Calculated properties

## triclinic La2Y3LiS8 (P1, no. 1)
MACE-MPA-0 (machine-learned potential) results
Hill shear modulus: 27.18 GPa
polycrystalline Young's modulus (Hill): 71.35 GPa
max. Γ phonon freq. (computed cell): 296.9 1/cm
Poisson's ratio from the Hill-averaged bulk and shear moduli: 0.313
longitudinal sound velocity v_l (polycrystalline): 4.766 km s⁻¹
polycrystalline transverse sound velocity: 2.489 km s⁻¹

## ZnAl2O4 spinel (Fd-3m), -0.5% biaxial strain in the (001) plane
GGA-PBEsol results
atomic volume: 9.4 Å³/atom
measured: unstrained ZnAl2O4 (Fd-3m): volume = 9.46 Å³/atom (diffraction)

## hexagonal Zr4AlN2 (P63/mmc, no. 194), neutral v_N
r²SCAN results
vacancy-induced change in total magnetic moment: -2.42 μB

## open-framework Si (Si24) (Cmcm)
HISS results
calculated max. energy gap near E_F: 1.293 eV
calculated gap between the highest occupied and lowest unoccupied levels: 1.293 eV
measured: band gap = 1.29 eV (powder, optical absorption edge)

## monoclinic Ba2Si3O8 (P21, no. 4), CB electrons
r2SCAN + spin-orbit coupling results
Seebeck coefficient at 900 K and a carrier concentration of 1e+18 cm⁻³: -536 uV/K
Seebeck coefficient at 900 K and a carrier concentration of 1e+19 cm⁻³: -339 uV/K
Seebeck coefficient at 900 K and a carrier concentration of 1e+20 cm⁻³: -151 uV/K

## TlPb2TaO6 (C2/m)
HSE results
calculated min. direct gap: 2.70 eV
calculated band-gap energy (incl. SOC): 2.43 eV
calculated E_g^dir (with SOC): 2.64 eV

## trigonal FePO4
r2SCAN+U and HSE06 results
longitudinal e_max: 0.13 C/m²
largest longitudinal piezoelectric modulus d: 4.8 pC/N
maximum shear piezoelectric response d_shear: 9.6 pC/N
hydrostatic piezoelectric strain coefficient (magnitude): 0.0 pC/N
maximum longitudinal piezoelectric voltage coefficient g_33*: 85.0 mV m/N
maximum thickness-mode electromechanical coupling coefficient k_t²: 0.7 %

## rhombohedral KNdS2 (R-3m, no. 166), v_S
r2SCAN+rVV10 with HSE06 band edges results
remark: further charges may be stable
number of unpaired electrons in the +2 charge state: 0.00
number of unpaired electrons in the +1 charge state: 1
number of unpaired electrons in the 0 charge state: 0.00

## cubic CuTi4S8 (F-43m, no. 216)
r²SCAN results
room-temperature resistivity: 130.0 μΩ-cm

## cubic Y7Zr (Fm-3m, no. 225)
r²SCAN results
E_form: 0.12 eV/atom

## monoclinic Ni2Ir (Cm, no. 8)
r²SCAN results
worst-axis resistivity scaling figure of merit ρ_0 × λ: 13.4 ×10⁻¹⁶ Ω m²
transport spin polarization P_t: 41 %

## fluorite-type PtGa2 (Fm-3m), -1% uniaxial strain along [001]
GGA-PBEsol results
frequency of the lowest Γ-point optical mode (negative values denote imaginary frequencies): 165.5 1/cm
phonon-limited basal-plane resistivity at 300 K: 11.08 μΩ-cm
e-ph resistivity at 300 K (I ∥ c): 11.62 μΩ-cm
electron-phonon coupling strength λ: 0.674
300 K electron mean free path: 7.661 nm
measured: unstrained PtGa2 (Fm-3m): resistivity = 19.05 μΩ cm (single crystal, 293 K, four-probe)

## triclinic C4H12N6O3 (P-1, no. 2)
HSE results
calculated band gap E_g: 4.84 eV

## tetragonal LaIr2GeSi (I4mm, no. 107)
AM05 results
DOS within ~0.2 eV of E_F: 0.392 states/eV per atom

## TlSe-type In0.5Ga0.5Se
r²SCAN results
remark: doubtful
frequency of the lowest Γ-point optical mode (negative values denote imaginary frequencies): -46.83 1/cm

## Cc Cu2GeS3(010) on Pm-3m BaSnO3(110)
r2SCAN+rVV10 with HSE06 band edges results
VBO (Cu2GeS3 relative to BaSnO3): 2.32 eV
CBO (Cu2GeS3 relative to BaSnO3): 0.967 eV